Experimental results

## Rh (Fm-3m, 4 atoms per cell, powder X-ray diffraction)
Measured results
unit-cell volume: 54.96 Å³

## MgTi2O5 (alloy, Cmcm, 32 atoms per cell, single-crystal X-ray diffraction)
Measured results
unit-cell volume: 365.1 Å³

## FeSi (FeSi type (B20), P213, 8 atoms per cell)
Measured results
unit-cell volume: 89.67 Å³

## UAl3 (L12, Pm-3m, 4 atoms per cell)
Measured results
unit-cell volume: 77.31 Å³

## Tc (hcp, P63/mmc, 2 atoms per cell, 298 K)
Measured results
unit-cell volume: 28.61 Å³

## Ba4NaAl2B8Br3O18 (P42nm, 72 atoms per cell, 296 K, diffraction)
Measured results
unit-cell volume: 1006 Å³

## NiH2SO5 (C2/c, 36 atoms per cell, 273 K, diffraction)
Measured results
unit-cell volume: 342.8 Å³

## MgAl2O4 (face-centred cubic, Fd-3m, 56 atoms per cell)
Measured results
unit-cell volume: 528.1 Å³

## Ag2Te (α, cubic, Fm-3m, 12 atoms per cell)
Measured results
unit-cell volume: 283.9 Å³

## V2Pb4O9 (Pnma, 120 atoms per cell, diffraction)
Measured results
unit-cell volume: 1949 Å³

## Ga7Te10 (R32, hexagonal axes, Z = 6, diffraction)
Measured results
unit-cell volume: 3172 Å³

## TiF2 (fluorite, Fm-3m, 12 atoms per cell, 298 K, X-ray powder diffraction)
Measured results
unit-cell volume: 137 Å³

## TaTe4 (P4cc, Z = 2, diffraction)
Measured results
unit-cell volume: 288.9 Å³

## TlClO3 (R3m, R3m, hexagonal axes, Z = 3)
Measured results
unit-cell volume: 260.1 Å³

## K2P2Pd (Cmcm, 20 atoms per cell, diffraction)
Measured results
unit-cell volume: 521.1 Å³

## AgHPbC2SN2O (Pnma, Z = 4, 293 K, diffraction)
Measured results
unit-cell volume: 623.2 Å³

## UO2 (fcc, Fm-3m, Z = 4, below 31 K)
Measured results
unit-cell volume: 162.9 Å³

## MnZn3 (Pm-3m, 4 atoms per cell, diffraction)
Measured results
unit-cell volume: 57.51 Å³

## Mn3Rh (Pm-3m, 4 atoms per cell, 293 K, X-ray powder diffraction)
Measured results
unit-cell volume: 55.44 Å³

## BaCoFe6O11 (Y-type hexagonal ferrite, R-3m, hexagonal axes, Z = 6)
Measured results
unit-cell volume: 1304 Å³

## ZnGa2Se4 (defect chalcopyrite, I-4, 14 atoms per cell, 298 K, structure assignment uncertain)
Measured results
unit-cell volume: 332 Å³

## PtS (cooperite, P42/mmc, Z = 2, 298 K, X-ray diffraction)
Measured results
unit-cell volume: 73.56 Å³

## Ba2MnP4H6O16 (P21/c, 58 atoms per cell, 173 K, diffraction)
Measured results
unit-cell volume: 656.3 Å³

## Mn3ZnN (Pm-3m, 5 atoms per cell, 295 K)
Measured results
unit-cell volume: 59.41 Å³

## BiOF (PbFCl type, P4/nmm, Z = 2)
Measured results
unit-cell volume: 87.43 Å³

## Cu3Sb (Fe3Al type (D0_3), Fm-3m, 16 atoms per cell, high-temperature phase)
Measured results
unit-cell volume: 217.3 Å³

## TbFe2B2 (ThCr2Si2 type, I4/mmm, 10 atoms per cell, 298 K)
Measured results
unit-cell volume: 119 Å³

## Fe2CoSi (Fm-3m, Z = 4, 295 K, powder XRD with Si standard)
Measured results
unit-cell volume: 179.4 Å³

## Na3Ca2TaO6 (Fddd, Z = 8, 298 K, diffraction)
Measured results
unit-cell volume: 1230 Å³

## Cs2SrP2O7 (C2/c, Z = 4, diffraction)
Measured results
unit-cell volume: 832 Å³

## BaLiH3 (Pm-3m, 5 atoms per cell, 298 K, powder neutron diffraction)
Measured results
unit-cell volume: 65.25 Å³

## SiO2 (cristobalite, Fd-3m, Z = 8, single crystal, cubic)
Measured results
unit-cell volume: 370.1 Å³